crystal, space group, system, measured, method, remark, result
BaZnO2, P3121, -, -, r2SCAN, -, shear modulus G 36 GPa; Young's modulus of elasticity 97 GPa
HfZrO4, Pc, "Si on Hf's site next to a vacancy of Hf, an ordered alloy", -, HSE06, the host may rearrange around Si_Hf–v_Hf(-1), metastable transition level ε(-/2-) measured from the VBM 1.82 eV; metastable transition level ε(-/2-) measured down from the CBM 3.77 eV
CsI, P63/mmc, -, CsI (Pm-3m): band gap = 6.2 eV, DD-PBE0, -, computed VBM–CBM gap 6.42 eV
Mg2Zn2SnPbO8, C2/m, -, -, PBEsol, doubtful, orientationally averaged effective hole mass (harmonic average) 1.214 m₀
Ba2AuZn3Ge4, P-4m2, -, -, r2SCAN, "metallic, and in good metals electrons carry most of the heat", K/G 1.82; speed of longitudinal sound waves 3.88 km s⁻¹; transverse elastic wave velocity v_t 2.18 km s⁻¹; average speed of sound 2.43 km s⁻¹; T_Debye 258 K; minimum lattice contribution to the thermal conductivity 0.59 W m⁻¹ K⁻¹
ScGa2AlN4, I-4, -, -, r2SCAN, -, average volume per atom 11.9 Å^3/atom
Sc2Fe3Pt, P63/mmc, -, -, r2SCAN, -, interband ε_2 at 0.5 eV 53; interband ε_2 at 0.75 eV 67; interband ε_2 at 1 eV 53; interband ε_2 at 1.25 eV 37; interband ε_2 at 1.5 eV 29; interband ε_2 at 2 eV 18
YNb2Co2, I4/mmm, -, -, r2SCAN, -, Y 4d partial density of states at the Fermi level per eV per Y atom 0.69; Nb 4d partial density of states at the Fermi level per eV per Nb atom 0.58; Co 3d partial density of states at the Fermi level per eV per Co atom 0.41